Computed values

At the r2SCAN level, CaIr2O6 (Pnma) shows a heat capacity C<sub>v</sub> at 50 K of 20.7 J/(mol K), a heat capacity C<sub>v</sub> at 100 K of 63.9 J/(mol K), a heat capacity C<sub>v</sub> at 200 K of 134.1 J/(mol K), a heat capacity C<sub>v</sub> at 298 K of 171.9 J/(mol K), a heat capacity C<sub>v</sub> at 600 K of 208.8 J/(mol K) and a heat capacity C<sub>v</sub> at 1000 K of 218.7 J/(mol K).
According to r2SCAN, Ba2Cu2Cd2S5 (C2/m) has a vib. entropy (50 K) of 67 J/(mol K), a vib. entropy (100 K) of 167 J/(mol K), a vib. entropy (200 K) of 318 J/(mol K), a vib. entropy (298 K) of 418 J/(mol K), a vib. entropy (600 K) of 604 J/(mol K) and a vib. entropy (1000 K) of 742 J/(mol K).
According to r2SCAN+U, Ca<sub>5</sub>Mn<sub>8</sub>O<sub>21</sub>Sr<sub>3</sub> (P1) has an energy above the ground-state hull of 95 meV per atom, a density of states at the Fermi level of 0.10 per eV per atom, a Sommerfeld constant without mass enhancement of 8.5 mJ/(mol K²) and a mass per unit volume of 4.61 g cm⁻³.
According to PET-OMAD-S (machine-learned potential), AlTa (Cmmm) (remark: doubtful) has a min. optical phonon freq. at Γ (imag. as negative) of 225.0 cm-1, a mean linear expansion coefficient α at room temperature of 7.992 ×10⁻⁶ K⁻¹, a thermodynamic Grüneisen parameter γ<sub>th</sub> at room temperature of 1.652, an isobaric heat capacity C<sub>p</sub> at room temperature of 45.80 J/(mol K) and a S_298.15 of 56.60 J/(mol K). As measured, AlTa (phase not stated) has a linear thermal expansion coefficient of 11.43 10⁻⁶/K.
At the r2SCAN level, Cu<sub>2</sub>HgSe<sub>4</sub>Si (I-42m) shows a heat capacity C<sub>v</sub> at 50 K of 76.8 J/(mol K), a heat capacity C<sub>v</sub> at 100 K of 134.4 J/(mol K), a heat capacity C<sub>v</sub> at 200 K of 175.2 J/(mol K), a heat capacity C<sub>v</sub> at 298 K of 187.2 J/(mol K), a heat capacity C<sub>v</sub> at 600 K of 196.0 J/(mol K) and a heat capacity C<sub>v</sub> at 1000 K of 198.4 J/(mol K).
At the PET-OMAD-S (machine-learned potential) level, GeMgO<sub>3</sub> (C2/m) shows a min. optical phonon freq. at Γ (imag. as negative) of 128.8 cm-1, a mean linear expansion coefficient α at room temperature of 9.610 ×10⁻⁶ K⁻¹, a thermodynamic Grüneisen parameter γ<sub>th</sub> at room temperature of 1.232, an isobaric heat capacity C<sub>p</sub> at room temperature of 91.20 J/(mol K) and a S_298.15 of 80.90 J/(mol K). As measured, GeMgO3 (R-3) has a linear thermal expansion coefficient of 7.77 10⁻⁶/K (333 K, X-ray powder diffraction). As measured, GeMgO3 (phase not stated) has a standard entropy of 70.5 J/(mol K) (298 K).
According to PBEsol+DMFT, a (110)-oriented film of Cu<sub>4</sub>Ni (slab thickness ca. 8 Å, Miller indices {210} referred to the underlying cubic lattice) has an electronic heat capacity coefficient of 7.785 mJ/(mol K²).
According to r2SCAN+rVV10, ordered Hg<sub>0.2</sub>Cd<sub>0.8</sub>S (R3m) has a vib. entropy (50 K) of 16.8 J/(mol K), a vib. entropy (100 K) of 33.4 J/(mol K), a vib. entropy (200 K) of 59.4 J/(mol K), a vib. entropy (298 K) of 77.2 J/(mol K), a vib. entropy (600 K) of 110.6 J/(mol K) and a vib. entropy (1000 K) of 135.8 J/(mol K).
At the PBEsol+DMFT level, a (111) film of K2VBr6 (about 12 Å thick (on the ordered crystal's own axes), with Ag for the outermost K) shows an electronic heat capacity coefficient of 112.86 mJ/(mol K²).
At the r2SCAN level, Nb<sub>3</sub>RhTa<sub>4</sub> (P4/mmm) shows an energy above the ground-state hull of 56 meV per atom, a cohesive energy per atom of 7.22 eV per atom, a density of states at the Fermi level of 1.00 per eV per atom, a Sommerfeld constant without mass enhancement of 18.88 mJ/(mol K²), a mass per unit volume of 13.16 g cm⁻³ and a formation energy per atom including spin-orbit coupling of -0.152 eV per atom.
At the PBEsol+DMFT level, a (110) slab of FePtSc<sub>2</sub> (P4/mmm) (t<sub>film</sub> = 9.0 Å) shows an electronic heat capacity coefficient of 58.24 mJ/(mol K²).
At the r2SCAN+U level, NiO<sub>7</sub>P<sub>2</sub>Zn (P-1) shows a vib. entropy (50 K) of 9 J/(mol K), a vib. entropy (100 K) of 40 J/(mol K), a vib. entropy (200 K) of 111 J/(mol K), a vib. entropy (298 K) of 175 J/(mol K), a vib. entropy (600 K) of 322 J/(mol K) and a vib. entropy (1000 K) of 450 J/(mol K).
According to r2SCAN, AsCrO<sub>3</sub>ScSr<sub>2</sub> (P4/nmm) has an energy above the ground-state hull of 0.0 meV per atom, a cohesive energy per atom of 5.40 eV per atom, a density of states at the Fermi level of 0.23 per eV per atom, a Sommerfeld constant without mass enhancement of 4.24 mJ/(mol K²) and a mass per unit volume of 4.92 g cm⁻³.
According to r2SCAN, NiIn with 6 of 12 Ni atoms replaced by Au and 5 of 12 In atoms by Zn (remark: it fails the test of stability) has a volume change on formation from the elements of 2.69 %, a heat of formation (ΔH<sub>form</sub>) of -0.187 eV/atom and an energy above the convex hull of competing phases of 0.063 eV/atom.
At the r2SCAN level, MgO<sub>4</sub>Ru (P2<sub>1</sub>/c) shows a heat capacity C<sub>v</sub> at 50 K of 9.6 J/(mol K), a heat capacity C<sub>v</sub> at 100 K of 36.0 J/(mol K), a heat capacity C<sub>v</sub> at 200 K of 84.0 J/(mol K), a heat capacity C<sub>v</sub> at 298 K of 110.4 J/(mol K), a heat capacity C<sub>v</sub> at 600 K of 137.4 J/(mol K) and a heat capacity C<sub>v</sub> at 1000 K of 145.2 J/(mol K).
According to PBEsol+DMFT, MoNi9As2 (P4/mmm) (+2.4% biaxial strain in the (110) plane) has an electronic heat capacity coefficient of 54.95 mJ/(mol K²).
According to r2SCAN, Y2ZnSi (P21/m) has an energy above the ground-state hull of 16 meV per atom, a cohesive energy per atom of 4.25 eV per atom, a density of states at the Fermi level of 0.62 per eV per atom, a Sommerfeld constant without mass enhancement of 5.84 mJ/(mol K²) and a mass per unit volume of 4.92 g cm⁻³.
At the r2SCAN level, CoHfSi<sub>2</sub> (Immm) shows an energy above the ground-state hull of 41 meV per atom, a cohesive energy per atom of 5.76 eV per atom, a density of states at the Fermi level of 0.48 per eV per atom, a Sommerfeld constant without mass enhancement of 4.48 mJ/(mol K²), a mass per unit volume of 8.90 g cm⁻³ and a formation energy per atom including spin-orbit coupling of -0.657 eV per atom.
At the r2SCAN level, Co3ZnAl2 (P4/mmm) shows an energy above the ground-state hull of 55 meV per atom, a cohesive energy per atom of 4.13 eV per atom, a density of states at the Fermi level of 0.32 per eV per atom, a Sommerfeld constant without mass enhancement of 4.56 mJ/(mol K²) and a mass per unit volume of 7.19 g cm⁻³.
According to PBEsol+DMFT, CaGe<sub>2</sub>Rh<sub>3</sub> (P6/mmm) has an electronic heat capacity coefficient of 6.480 mJ/(mol K²).
According to a learned potential, harmonic, at constant volume, without any electrons' part, on a structure that the potential relaxed and DFT didn't, ordered Cd<sub>0.5</sub>Zn<sub>0.5</sub>S (P-4m2) has a harmonic vibrational heat capacity at T = 298 K using a machine-learning force field (MLFF) of 45.4 J/(mol K).
According to r2SCAN, Mo<sub>5</sub>Zr (C2/m) has an energy above the ground-state hull of 53 meV per atom, a cohesive energy per atom of 5.65 eV per atom, a density of states at the Fermi level of 0.49 per eV per atom, a Sommerfeld constant without mass enhancement of 6.90 mJ/(mol K²) and a mass per unit volume of 9.59 g cm⁻³.
At the r2SCAN level, AgBa<sub>6</sub>Ga<sub>2</sub> (Immm) shows an energy above the ground-state hull of 57 meV per atom, a cohesive energy per atom of 2.53 eV per atom, a density of states at the Fermi level of 0.81 per eV per atom, a Sommerfeld constant without mass enhancement of 17.28 mJ/(mol K²) and a mass per unit volume of 4.52 g cm⁻³.
At the PBEsol+DMFT level, RuW (Pmma) shows an electronic heat capacity coefficient of 5.040 mJ/(mol K²).
According to r2SCAN+rVV10, Te<sub>2</sub>Y<sub>5</sub>Zn<sub>2</sub> (Cmcm) has an energy above the ground-state hull of 0.0 meV per atom, a cohesive energy per atom of 4.24 eV per atom, a density of states at the Fermi level of 0.67 per eV per atom, a Sommerfeld constant without mass enhancement of 14.31 mJ/(mol K²), a mass per unit volume of 5.93 g cm⁻³ and a formation energy per atom including spin-orbit coupling of -0.892 eV per atom.
According to r2SCAN+rVV10, GaCrSe3 (Cmc21) has a vib. entropy (50 K) of 17.5 J/(mol K), a vib. entropy (100 K) of 55.0 J/(mol K), a vib. entropy (200 K) of 120.0 J/(mol K), a vib. entropy (298 K) of 165.0 J/(mol K), a vib. entropy (600 K) of 249.0 J/(mol K) and a vib. entropy (1000 K) of 312.5 J/(mol K).
According to r2SCAN, GaS<sub>6</sub>Y<sub>3</sub> (Cmc2<sub>1</sub>) has a vib. entropy (50 K) of 24 J/(mol K), a vib. entropy (100 K) of 86 J/(mol K), a vib. entropy (200 K) of 205 J/(mol K), a vib. entropy (298 K) of 292 J/(mol K), a vib. entropy (600 K) of 457 J/(mol K) and a vib. entropy (1000 K) of 583 J/(mol K).
According to PBEsol+DMFT, the (010) surface of MgZrNi2 (Amm2) (8.4 Å film) has an electronic heat capacity coefficient of 6.484 mJ/(mol K²).
At the r2SCAN level, LuPb<sub>2</sub> (I4/mmm) shows an energy above the ground-state hull of 164 meV per atom, a cohesive energy per atom of 3.51 eV per atom, a density of states at the Fermi level of 0.86 per eV per atom, a Sommerfeld constant without mass enhancement of 6.12 mJ/(mol K²), a mass per unit volume of 11.68 g cm⁻³ and a formation energy per atom including spin-orbit coupling of -0.202 eV per atom.
At the PBEsol+DMFT level, O<sub>6</sub>Ru<sub>2</sub>Sr (P-31m) shows an electronic heat capacity coefficient of 9.585 mJ/(mol K²).
At the r2SCAN level, ScMg3Ir8 (P3m1) shows an energy above the ground-state hull of 0.0 meV per atom, a cohesive energy per atom of 5.98 eV per atom, a density of states at the Fermi level of 0.57 per eV per atom, a Sommerfeld constant without mass enhancement of 16.1 mJ/(mol K²), a mass per unit volume of 14.09 g cm⁻³ and a formation energy per atom including spin-orbit coupling of -0.476 eV per atom.
According to PBEsol+DMFT, a (0001) slab of CrSi2-type Ge<sub>2</sub>Nb (t<sub>film</sub> = 6.8 Å) has an electronic heat capacity coefficient of 8.547 mJ/(mol K²).